Computed values

Formula	Symmetry	System	observed	Theory	Remark	Result
monoclinic Rb3AcBi2Se6	C2/m	-	-	r2SCAN+rVV10	-	average volume per atom 33.0 Å3/atom
hexagonal BaAgSb	P63/mmc	-	-	r2SCAN+rVV10	-	average atomic basin volume of barium from Bader analysis 28.1 Å³; average atomic basin volume of silver from Bader analysis 26.4 Å³; average atomic basin volume of antimony from Bader analysis 38.9 Å³
tetragonal Fr2RbTaTe4	I-42m	-	-	HSE	-	computed smallest valence-to-conduction band separation at the same k-point 2.13 eV; bandgap calculated with spin–orbit coupling (SOC) 1.97 eV; computed SOC-corrected minimum direct gap 1.97 eV
rhombohedral ScSbSe3	R3m	-	-	HSE06 with spin-orbit coupling where it matters, at 300 K	-	HSE06 electron DOS mass 0.68 m_0
orthorhombic Mg2ZrPd	Cmcm	-	-	r²SCAN	-	ε′(633 nm) -9.5; ε2 at 633 nm 19
monoclinic ZrMoS4	Pm	(001) biaxial strain, ε = -1.5%	-	rVV10	-	average volume per atom 19.9 Å3/atom
orthorhombic La2NiO4	Immm	-	La2NiO4 (Cmce): volume 13.39 Å³/atom (diffraction)	r2SCAN+U	-	average volume per atom 14.5 Å3/atom
Fm-3m Ir(110) on P212121 Ag2GeO3(001)	-	-	-	r2SCAN+rVV10	-	shortest interatomic distance across the interface 1.95 Å; interface dipole -1.12 eV
a-Si₀.₆₃Y₀.₃₇O₁.₄₁₂N₀.₂₆₉	-	-	-	r²SCAN	a learned potential made the glass	per-atom formation energy -2.914 eV/atom
ScMgAu2Si2	P-6m2	-	-	r²SCAN	-	size of the Mg NMR quadrupolar coupling CQ 3.01 MHz; highest ν_NQR(Mg) 0.902 MHz; electric field gradient Vzz at Si 4.20 ×10²¹ V/m²; ηQ(Si) 0.00
orthorhombic ScZr2Cu3	Cmmm	-	-	r²SCAN	-	magnetic moment per atom 0.26 Bohr magnetons per atom
tetragonal La3Mg2Ag	P4/mmm	-	-	r²SCAN	-	perceptual lightness L* 79; redness (a*) 1; CIE 1976 b* coordinate 2; chroma C* 2
YMg2Pd	Cmcm	-	-	r²SCAN	-	computed band gap Eg 0.00 eV
rhombohedral Bi6TeO12	R-3	holes in the valence band	-	HSE06 + spin-orbit coupling	-	S at carrier concentration 1e+18 cm⁻³ and T = 300 K 641 uV/K; S at carrier concentration 1e+19 cm⁻³ and T = 300 K 443 uV/K; S at carrier concentration 1e+20 cm⁻³ and T = 300 K 250 uV/K; S at carrier concentration 1e+21 cm⁻³ and T = 300 K 93 uV/K
tetragonal La4Cu5Sb8	P4mm	-	-	r²SCAN	-	interband ε2 at 0.5 eV 21; interband ε2 at 0.75 eV 12; interband ε2 at 1 eV 11; interband ε2 at 1.25 eV 15; interband ε2 at 1.5 eV 16; interband ε2 at 2 eV 19
orthorhombic ordered W0.25Mo0.75Re	Pmm2	-	-	r²SCAN	-	average volume per atom 15.3 Å3/atom
Cs3CaMg2Br9	P-3m1	-	-	r2SCAN+rVV10	-	electron eff. mass (ab plane) 0.33 m_0; electron effective mass along c 0.39 m_0
tetragonal CsLaOs4Si4	P4/mmm	(001) surface plane	-	GGA-PBEsol	-	work function φ 1.39 eV
beta-aluminum titanate	Cmcm	uniaxial strain ε = -1% along [001]	-	GGA-PBEsol	-	average volume per atom 10.1 Å3/atom
orthorhombic Ta2Ge	Pnma	substitutional silicon on the germanium site, substitution level 1/8	-	r²SCAN	-	near-Fermi-level density of states (DOS, window half-width ≈ 0.4 eV) 0.345 states/eV per atom
triclinic (C2H10N2)(C4H2O4)	P-1	-	-	r2SCAN+rVV10	-	dE_g/dP -7.4 meV/GPa; computed derivative of the band gap with respect to ln V 0.18 eV; computed direct-gap volume deformation potential aV 0.44 eV; bulk modulus (K) 24.2 GPa
tetragonal Mg2SnSiN4	I-42m	pressure: 5 GPa	-	HSE	-	computed direct gap Eg,dir 3.415 eV
orthorhombic YMnInSe3	Cmcm	-	-	r2SCAN+rVV10	-	44 component of the elastic stiffness tensor in Voigt notation 1.3 GPa; 55 component of the elastic stiffness tensor in Voigt notation 27.5 GPa; 66 component of the elastic stiffness tensor in Voigt notation 21.0 GPa
orthorhombic Y3Ni3Ir	Cmcm	-	-	r²SCAN	-	unscreened Drude ħω_p 2.53 eV; minimum unscreened plasma energy over polarizations 1.87 eV; lowest plasmon energy ħω_pl 12.97 eV; −ε1/ε2 at 633 nm 0.06; solar absorptance of an opaque sample 40 %; visible light transmittance of a 10 nm film 21 %
monoclinic Rb3BAs2	C2/c	at a temperature of 300 K	-	r2SCAN+rVV10	-	frequency at 50% cumulative lattice thermal conductivity for 100 nm grains 31 cm^-1; frequency at 90% cumulative lattice thermal conductivity for 100 nm grains 75 cm^-1
tetragonal AgThNTe	P4/nmm	(101) surface plane	-	r²SCAN	-	surface energy γ 0.81 J/m^2
CaGeSe2	Pm	-	-	r2SCAN+rVV10	-	average atomic basin volume of calcium from Bader analysis 13.7 Å³; average atomic basin volume of germanium from Bader analysis 20.2 Å³; average atomic basin volume of selenium from Bader analysis 33.1 Å³
hexagonal Ca3SbBO3	P63/mmc	substitutional nitrogen on the oxygen site	-	r2SCAN with HSE06 band edges	further charges may be stable	zero-phonon energy for electron capture at a centre of charge 0 2.31 eV; lattice reorganization energy λ (e⁻ capture, initial q = 0) 0.74 eV; mean phonon energy ħω for electron capture at q = 0 69 meV; HR factor S, lower limit (e⁻ capture, charge state 0) 10.8; classical CC-diagram barrier to nonradiative electron trapping by a defect of charge 0 0.82 eV; emission peak energy for radiative electron capture in charge state 0 1.56 eV
double perovskite Sr2EuSbO6	-	-	-	r2SCAN shifted to the HSE06 gap	-	refractive index at 589 nm nearly normal to the ab plane 1.85; refractive index at 589 nm in a direction 4° from the a axis 1.86; refractive index nb at 589 nm 1.87
monoclinic Cu2ZrSe2S	C2/m	-	-	r²SCAN	-	11 component of the elastic stiffness tensor in Voigt notation 111 GPa; 12 component of the elastic stiffness tensor in Voigt notation 39.1 GPa; 13 component of the elastic stiffness tensor in Voigt notation 39.0 GPa; 22 component of the elastic stiffness tensor in Voigt notation 119 GPa; 23 component of the elastic stiffness tensor in Voigt notation 37.5 GPa; 33 component of the elastic stiffness tensor in Voigt notation 69.5 GPa
monoclinic CaAuScTe3	P21/m	-	-	r2SCAN + spin-orbit coupling	-	r²SCAN bandgap including SOC 0.10 eV
monoclinic ordered SnS0.4Se1.6	C2/m	nanosheet, number of layers: 2	-	MACE-MPA-0+D3(BJ) (machine-learned potential)	-	energy of cleavage 0.38 J/m^2